Compound  Space group  Case  Functional  Result  experiment
Ni3Cd2S2  R-3m  -  PBEsol  formation energy -0.38 eV per atom  -
layered antiperovskite Na<sub>4</sub>OI<sub>2</sub>  -  -  r²SCAN+rVV10, averaged at 300 K  mean hole mass 6.22 mₑ  -
beta-brass (CuZn)  -  +2% biaxial strain in the (111) plane  LDA  density of states within about 0.2 eV of the Fermi level 0.246 states/eV per atom; mean Fermi velocity 13.00 10⁵ m/s  -
cooperite (PtS)  -  -  PET-OMAD-S (machine-learned potential)  volume 18.3 Å³ per atom  volume = 18.36 Å³/atom (diffraction)
(3 1 -1) RbInO surface  C2/m  -  r²SCAN+rVV10  surface semilocal electron affinity 1.90 eV; surface semilocal ionisation energy 2.80 eV  -
BaAlSi  P-6m2  -  PBE  formation energy -0.39 eV per atom  -
AlGaSb<sub>2</sub>  P-4m2  -  revPBE+D3(BJ)  volume 28.5 Å³ per atom  -
Lu<sub>2</sub>Cu<sub>2</sub>Pb  Cmmm  -  r²SCAN+rVV10  volume 20.2 Å³ per atom  -
anti-PbCl2-type Cs<sub>2</sub>Se  -  -  HSE06  computed band gap 2.91 eV  -
CsCuTh(CN2)3  P63  -  r²SCANh  computed least direct gap 3.26 eV; computed band gap with spin-orbit coupling 3.11 eV; density 4.50 g/cm³; energy above competing phases 62 meV/atom  -
HfSiAs  P4/nmm  -  r2SCAN  resistivity at 300 K of a square wire 8 nm wide in r2SCAN 29.3 μΩ cm  -
CsTlTe<sub>3</sub>  Imm2  -  HSE06  computed least direct gap 1.49 eV  -
rutile-type MgF<sub>2</sub>  -  -0.8% uniaxial strain along [110]  vdW-DF-C09  electron effective mass 0.52 electron masses  -
Tl<sub>5</sub>Te<sub>3</sub>  I4/mcm  -  r²SCAN+rVV10  highest plasma frequency 2.95 eV; ratio of the highest to the middle plasma frequency 1.6  -
Ga<sub>3</sub>Si<sub>5</sub>P<sub>2</sub>  R-3m  no spin  r2SCAN  computed band gap 0.00 eV  -
Cu  Fm-3m  at 8 GPa  PBEsol  phonon-limited resistivity at 300 K 1.5 μΩ cm  Cu (Fm-3m) at ambient pressure: resistivity = 1.67 μΩ cm (pure copper)